When RbTaBr$_{6}$ (#148) is calculated with r2SCAN+rVV10, the calculated least direct gap is 2.29 eV.
We ran HSE06 on NaMgAs (P4/nmm) and found that its calculated least direct gap is 1.83 eV.
When Ni$_{3}$Cr$_{2}$O$_{6}$ (#12) is calculated with r2SCAN+U, the calculated least direct gap is 2.92 eV.
We ran HSE06 on Cs$_{3}$AcBr$_{6}$ (#167) and found that its calculated least direct gap is 5.92 eV.
We ran HSE06 on zinc blende ZnS and found that its calculated least direct gap is 3.38 eV. Experiment gives it a band gap of 3.8 eV (sphalerite, p-type).
When HBO$_{2}$ (#19) is calculated with r²SCAN, the calculated least direct gap is 7.54 eV.
We ran HSE06 on Cs3Li3As2 (R-3m) and found that its calculated least direct gap is 2.17 eV.
When MnVBr$_{6}$ (#5) is calculated with r2SCAN+U+rVV10, the calculated least direct gap is 0.18 eV.
When Sr$_{2}$LuTaO$_{6}$ (#12) is calculated with HSE06, the calculated least direct gap is 5.40 eV.
We ran HSE06 on Pb$_{2}$MgF$_{6}$ (#14) and found that its calculated least direct gap is 6.20 eV, its density is 7.10 g/cm³ and its energy above competing phases is 16 meV/atom.
We ran r2SCAN0 on Al$_{2}$SiO$_{5}$ (#9) and found that its calculated least direct gap is 9.31 eV, its density is 3.73 g/cm³ and its energy above competing phases is 8 meV/atom. Experimentally, Al2SiO5 (Pnma) has a band gap of 9.1 eV (single crystal, XPS valence edge plus core-level electron energy loss onset). Experimentally, Al2SiO5 (andalusite, Pnnm) has a density of 3.18 g/cm³ (printed as specific gravity).
When MnTiO$_{4}$ (#65) is calculated with r2SCAN+U, the calculated least direct gap is 0.75 eV.
When TlGaO$_{2}$ (#92) is calculated with HSE06, the calculated least direct gap is 3.66 eV.
When natroxalate (Na$_{2}$C$_{2}$O$_{4}$) is calculated with r²SCAN, the calculated least direct gap is 3.87 eV.
When TlAlTe$_{2}$ (#140) is calculated with HSEsol, the calculated least direct gap is 0.86 eV, the density is 6.72 g/cm³ and the energy above competing phases is -99 meV/atom.
When Ce$_{3}$N$_{4}$ (#166) is calculated with HSE06, the calculated least direct gap is 2.30 eV.
We ran r2SCAN+U on Co5O8 (R-3m) and found that its calculated least direct gap is 0.46 eV.
When Hg$_{2}$Nb$_{2}$O$_{7}$ (#109) is calculated with HSE06, the calculated least direct gap is 2.78 eV and the calculated band gap with spin-orbit coupling is 2.03 eV. In experiments on Hg2Nb2O7 (Fd-3m), the band gap is 1.8 eV.
When LiRaCl$_{3}$ (#127) is calculated with HSE06, the calculated least direct gap is 6.04 eV and the density is 4.58 g/cm³.
When SnPO$_{3}$F (#9) is calculated with PBEsol, the calculated least direct gap is 4.09 eV.
We ran HSE06 on LiInSn2Se4 (C2/m) and found that its calculated least direct gap is 0.96 eV.
We ran PBE on CaBrCl (#65) and found that its calculated least direct gap is 4.77 eV.
When Rb3Sn2F7 (Fmm2) is calculated with r²SCAN, the calculated least direct gap is 4.22 eV.
We ran HSE06 on BiMg$_{2}$InO$_{6}$ (#146) and found that its calculated least direct gap is 2.83 eV, its density is 6.66 g/cm³ and its energy above competing phases is 12 meV/atom.
When SrPtP$_{2}$ (#63) is calculated with HSE06, the calculated least direct gap is 0.54 eV.
We ran HSE06 on delafossite AgRhO$_{2}$ and found that its calculated least direct gap is 2.46 eV.
When RbSi$_{3}$P$_{3}$ (#36) is calculated with HSE06, the calculated least direct gap is 1.82 eV.
We ran r2SCAN+rVV10 on MgCl$_{2}$·H$_{2}$O (#62) and found that its calculated least direct gap is 6.31 eV.
We ran HSE06 on KTaI3Cl3 (R3m) and found that its calculated least direct gap is 1.95 eV.
We ran HSE06 on KBH$_{4}$ (#160) and found that its calculated least direct gap is 7.45 eV.
We ran HSEsol on CsIn4Br5 (I4/mmm) and found that its calculated least direct gap is 2.13 eV, its density is 4.38 g/cm³ and its energy above competing phases is 84 meV/atom.
We ran HSE06 on MgHfF$_{6}$ (#225) and found that its calculated least direct gap is 9.73 eV.